Calculated properties

Compound  Space group  measured  Theory  Remark  Formation energy [eV per atom]
Hf₂TiCu₃Ga₃  No. 38  -  r2SCAN+SOC  -  -0.39
Mg₂PbSiBi₄  No. 82  -  PET-OMat-S (machine-learned potential)  -  0.14
Li4BaMg2  Cmmm  -  r2SCAN+rVV10  -  0.03
Mn₄Rh₂As₃  No. 38  -  r²SCAN  -  -0.47
V₂Pd₆Cu  No. 69  -  r²SCAN  -  -0.24
CdIn  R-3m  -  LDA  -  0.04
MgLaAu₂Zn₂  No. 12  -  HSE  -  -0.58
Ag₃AuIn₅Sn₃  No. 8  -  SevenNet-0 (machine-learned potential)  -  -0.09
Cs2Rb2Li2BiSb  Pm  -  WC  doubtful: it includes the strain energy of another functional's geometry  -0.46
B20 manganese monosilicide  No. 198  formation enthalpy -14.48 kcal/mol, or -0.314 eV/atom (298 K)  r²SCAN  -  -0.32
ZrAuIn  No. 216  -  LDA  -  -0.57
Sc₅Ti₆B₁₀C₆  No. 164  -  r2SCAN+rVV10  -  -0.94
Ca2MgSnN  P4/mmm  -  TM  -  -0.77
Hf2Ta2Al3  P6/mmm  -  r²SCAN  -  -0.41
SrMgAu₂Zn  No. 119  -  r²SCAN  -  -0.62
Ca₂NiO₄  No. 139  -  r²SCAN  -  -2.23
W₂TiMoS₈  No. 156  -  rev-vdW-DF2  -  -1.06
AsSeI  No. 14  -  r²SCAN  -  -0.19
BeAg₂Br₄  No. 121  -  GGA-PBEsol  -  -0.71
RbCuUTe3  Cmcm  -  r2SCAN+rVV10  -  -0.95
SrCa3Ge2O8  Amm2  -  GGA-PBEsol  doubtful: it relaxed to a cell whose proportions differ from the given one's by over 8%  -2.58
NaLi3H4Se4  P2  -  r²SCAN  -  -0.72
potassium tantalate  No. 148  KTaO3 (perovskite, Pm-3m): formation enthalpy -1408 kJ/mol, or -2.919 eV/atom (powder, calorimetry)  r²SCAN  -  -2.88
W₂Si  No. 140  -  r²SCAN  -  -0.13
Ba₂BN₂Br  No. 166  -  GGA-PBEsol  -  -1.48
PdRu8  I4/mmm  -  r2SCAN+SOC  -  0.13
NaCaNi₂N₂  No. 134  -  r²SCAN  -  -0.42
Ta₄C₃O  No. 221  -  TM  -  -0.81
Cd5Se4Te  R3m  -  rSCAN  doubtful: it includes the strain energy of another functional's geometry  -0.69
Ca₄PdAgAu₂  No. 166  -  r²SCAN  -  -0.65
Ni2Se3  P-31c  -  r²SCAN  -  -0.32
C14H12Cl2N2O  P-1  -  r2SCAN+rVV10  -  -0.09